Simulation summary

crystal & space group & system & experiment & theory & remark & result \\
\hline
LaOCl & #129 & same cell size and shape as YOCl & LaOCl (P4/nmm): static permittivity 10.8 (nanostructure, along c) & r2SCAN & - & ε$_{s}$ 10.6 \\
Ga$_{2}$SSe & #187 & - & - & r²SCAN+D3(BJ) & - & enthalpy of formation -0.75 eV per atom \\
VO(OH) & #7 & - & - & r²SCANh & - & theoretical band gap 1.62 eV \\
TaNb & #221 & - & - & PBEsol & - & electrical resistivity due to phonon scattering at 300 K along the least resistive direction 13.92 micro-ohm cm; resistivity anisotropy ρ$_{max}$/ρ$_{min}$ 1.00; phonon contribution to the electrical resistivity at 77 K (Ziman formula) 2.43 micro-ohm cm; relative temperature coefficient of the electron-phonon resistivity, d(ln ρ)/dT, at 300 K 0.35 % per K; Drude relaxation time at 300 K 4.2 fs; ħω_p (PBEsol) 9.19 eV \\
BaSrO$_{2}$ & #194 & - & - & HSEsol & - & cell volume per atom 18.1 Å3/atom \\
Li$_{5}$BiI$_{2}$ & #156 & - & - & r²SCAN+rVV10 & - & enthalpy of formation -0.94 eV per atom \\
Zr$_{5}$Ga$_{3}$H & #193 & - & - & r2SCAN & - & density ρ 6.84 g/cm^3; E$_{coh}$ 4.98 eV per atom; DOS at E$_{F}$ 0.479 per eV per atom \\
vulcanite CuTe & Pmmn & sheet, 1 layer & - & rVV10 & - & cleavage energy 0.42 J/m^2 \\
Cs3AgO & R-3 & - & - & HSE06 & - & theoretical band gap 2.14 eV \\
RbAcS$_{2}$ & #166 & - & - & G0W0@r²SCAN, before the exciton & - & theoretical fundamental gap from G0W0 without electron–hole interaction 4.49 eV \\
wurtzite CdS & P63mc & at 3 GPa & CdS (hexagonal, P63mc) at ambient pressure: linear thermal expansion coefficient 4 10⁻⁶/K (300 K) & PBEsol & doubtful & direction-averaged CLTE at 300 K -0.056 ppm/°C \\
Nb2WO7 & I-4m2 & - & - & r2SCAN & - & density ρ 5.95 g/cm^3; E$_{coh}$ 6.61 eV per atom; DOS at E$_{F}$ 0.305 per eV per atom \\
Sr$_{2}$(O$_{2}$)(OH)$_{2}$ & #12 & - & - & HSE06 & - & theoretical smallest direct band-gap energy E$_{g}$,dir 5.42 eV \\
RhPtAl$_{2}$ & #123 & - & - & PET-OMAD-S (machine-learned potential) & - & cell volume per atom 13.7 Å3/atom \\
Mg$_{2}$BrCl$_{3}$ & #8 & - & - & RPBE+D3 & - & theoretical band gap 5.13 eV \\
Zr$_{3}$CdAl$_{3}$ & #187 & - & - & r2SCAN & - & theoretical band gap 0.00 eV \\